{"compound": "RbTlCuCl5", "space_group": "C2/c", "method": "DFT-HSE06", "calculated electronic band gap [eV]": 0.81}
{"compound": "Mo2Ir", "space_group": "P-6m2", "method": "DFT-PBEsol", "formation energy from the elements [eV/atom]": 0.00}
{"compound": "tritin octafluoride", "space_group": "P2_1/c", "system": "p-type transport", "method": "r2SCAN with spin–orbit coupling", "S at carrier concentration 1e+18 cm⁻³ and T = 900 K [uV/K]": 796, "S at carrier concentration 1e+19 cm⁻³ and T = 900 K [uV/K]": 597, "S at carrier concentration 1e+20 cm⁻³ and T = 900 K [uV/K]": 399, "S at carrier concentration 1e+21 cm⁻³ and T = 900 K [uV/K]": 202}
{"compound": "diarsenic triselenide", "space_group": "C2/m", "system": "point defect Mg_As, 4i site, fractional coordinates 0.3, 0, 0.86, growth regime where this defect forms most readily", "method": "r2SCAN+rVV10 with HSE06 band edges", "charge-state +1 formation energy (EF at the VB maximum) [eV]": 0.96, "charge-state 0 formation energy (EF at the VB maximum) [eV]": 0.55, "charge-state -1 formation energy (EF at the VB maximum) [eV]": 0.55}
{"compound": "La3YSb4", "space_group": "Cmmm", "method": "BLYP", "near-Fermi-level density of states (DOS, window half-width ≈ 0.4 eV) [states/eV per atom]": 0.168}
{"compound": "CdBiSbF8", "space_group": "Cm", "system": "keeping the MgBiSbF8 lattice", "method": "HSE06+D3(BJ)", "calculated electronic band gap [eV]": 5.49}
{"compound": "LaNi2SbP", "space_group": "P4/nmm", "method": "DFT-r2SCAN", "Fermi-level density of states g(EF) in the presence of SOC [per eV per atom]": 0.40}
{"compound": "Sc4SbSe2S", "space_group": "P2/m", "method": "DFT-r2SCAN", "ħω_p [eV]": 3.52, "square root of the mean-square Fermi velocity [×10⁵ m/s]": 4.52, "ρλ [×10⁻¹⁶ Ω m²]": 19.2, "plasma frequency along the direction where it is lowest [eV]": 2.99, "maximum plasma frequency [eV]": 3.86, "ρ0λ along the best axis [×10⁻¹⁶ Ω m²]": 16.2}
{"compound": "ordered Cd0.25Zn0.75Se", "space_group": "P-43m", "method": "DFT-r2SCAN", "shear modulus [GPa]": 25, "elastic modulus [GPa]": 65}
{"compound": "U5Ge4", "space_group": "P6_3/mcm", "method": "DFT-r2SCAN", "Fermi-level density of states g(EF) in the presence of SOC [per eV per atom]": 1.14}
{"compound": "NiGaS2", "space_group": "P-4m2", "method": "DFT-r2SCAN", "net spin moment [μB/atom]": 0.25}
{"compound": "Nb3Pt4Al2", "space_group": "C2/m", "method": "DFT-r2SCAN", "4d-projected local density of states at the Fermi level per eV per niobium atom": 0.63, "5d-projected local density of states at the Fermi level per eV per platinum atom": 0.16, "3p-projected local density of states at the Fermi level per eV per aluminum atom": 0.14}
{"compound": "TaVMoCu", "space_group": "F-43m", "method": "PET-OMat-S (machine-learned potential)", "compression modulus [GPa]": 174}
{"compound": "Y4GeAs3", "space_group": "Pm-3m", "method": "DFT-r2SCAN", "real part of the dielectric constant at a wavelength of 633 nm": 4.3, "dielectric loss factor ε″ at 633 nm wavelength": 8.0}
{"compound": "o-hafnium(IV) oxide", "space_group": "Pca2_1", "system": "(La_Hf–Mg_Hf) defect complex", "method": "PBE0", "Eb (energy released on pairing) for La_Hf^-1 + Mg_Hf^-2 ⇌ (La_Hf-Mg_Hf)^-3 [eV]": -0.19}
{"compound": "RbCeSnSe3", "space_group": "P21/m", "method": "r2SCAN+rVV10", "μ_Ce [Bohr magnetons]": 1.01}
{"compound": "Y2ScRu5B2", "space_group": "P4/mbm", "method": "DFT-r2SCAN", "volume-normalized absorption cross section of a small nanosphere in water (400–700 nm) [μm²/μm³]": 17, "volume-normalized absorption cross section of a small nanosphere in water (700–1350 nm) [μm²/μm³]": 5.4}
{"compound": "Hf2CoNi6", "space_group": "C2/m", "method": "DFT-r2SCAN", "formation energy from the elements [eV/atom]": -0.38}
{"compound": "Ba5Ga2Ge7", "space_group": "C2/m", "method": "DFT-r2SCAN", "density of states at the Fermi energy [per eV per atom]": 0.31}
{"compound": "Mn2Fe2Ni3", "space_group": "R3m", "system": "under 15 GPa pressure", "method": "BEEF-vdW", "near-Fermi-level density of states (DOS, window half-width ≈ 0.2 eV) [states/eV per atom]": 1.415, "degree of spin polarisation around EF [%]": -5.28, "largest on-site spin moment [Bohr magnetons]": 1.739}
{"compound": "(001)-oriented AgAl surface", "space_group": "Fd-3m", "system": "thickness t = 10.0 Å", "method": "DFT-r2SCAN", "remark": "doubtful", "near-Fermi-level density of states (DOS, window half-width ≈ 0.2 eV) [states/eV per atom]": 0.368}
{"compound": "magnesium orthogermanate", "space_group": "I-42d", "system": "keeping the Mg2SiO4 lattice", "experiment": "unstrained Mg2GeO4 (Fd-3m): highest zone-centre phonon = 777 cm⁻¹ (powder, Raman)", "method": "DFT-PBEsol", "remark": "without LO-TO splitting", "highest Γ-point phonon frequency [cm⁻¹]": 746}
{"compound": "SrCa2Sn3Te6", "space_group": "C2/m", "method": "r2SCAN+rVV10", "C11 [GPa]": 103, "C12 [GPa]": 10.7, "C13 [GPa]": 14.4, "C22 [GPa]": 72.5, "C23 [GPa]": 41.2, "C33 [GPa]": 71.3}
{"compound": "AgScTe2", "space_group": "R3m", "method": "r2SCAN+rVV10", "compression modulus [GPa]": 54}